Computed values

When Ni5SbAs [P4/mmm, No. 123] is calculated with DFT-r2SCAN, the elastic modulus c11 is 253 GPa, the elastic modulus c12 is 126 GPa, the elastic modulus c13 is 156 GPa, the elastic modulus c33 is 229 GPa and the elastic modulus c44 is 70.2 GPa.
When an indium monovacancy neighboring zinc replacing indium (V_In–Zn_In) in bixbyite In2O3 [Ia-3, No. 206] is calculated with PBE0 (remark: Zn_In–v_In(-4) may not be converged), the metastable (3-/4-) transition level above the valence band is 2.91 eV.
We ran rVV10 on 1T-NbTe2 (uniaxial strain ∥ [1-100]: -1%) and found that its atomic volume is 27.8 Å³/atom. When unstrained NbTe2 (C2/m) is measured, the volume is 26.20 Å³/atom (diffraction).
When PdAuAl [P-1, No. 2] is calculated with DFT-r2SCAN, the calculated energy gap including spin-orbit interaction is 0.00 eV.
When I4/mmm In(101) on Fd-3m ZnFe2O4(111) is calculated with r2SCAN+rVV10 with HSE06 band edges (remark: this method failed a lab check: a barrier's change between two metals on one substrate), the electron Schottky barrier is 0.868 eV and the hole Schottky barrier is 2.02 eV.
When Fe3(SO4)2(OH)5·2H2O [P1, No. 1] is calculated with r2SCAN+U+rVV10 and HSE06, the high-frequency dielectric constant ε_∞ is 3.13, the lattice contribution to the static dielectric constant is 5.27, the refr. index is 1.77, the optical birefringence is 0.103, the sub-bandgap reflectance is 0.077 and the α_e is 26.0 Å³ per formula unit. Measurements on Fe6S4O21(H2O)9 (borgstroemite, R-3m) find a refractive index of 1.816 (at 589 nm, single tabulated value).
When WNi2Si3 [Pmc2_1, No. 26] (+1.5% biaxial strain in (100), no Poisson relaxation) is calculated with DFT-r2SCAN, the mean NN distance is 2.321 Å, the minimum first-shell distance around W is 2.513 Å and the d_max from W to its first coordination shell is 2.894 Å.
When FeGeOSe [Pca2_1, No. 29] is calculated with r2SCAN+rVV10, the hull distance is 224 meV atom⁻¹, the cohesion energy is 4.31 eV/atom and the ρ is 5.09 g/cc.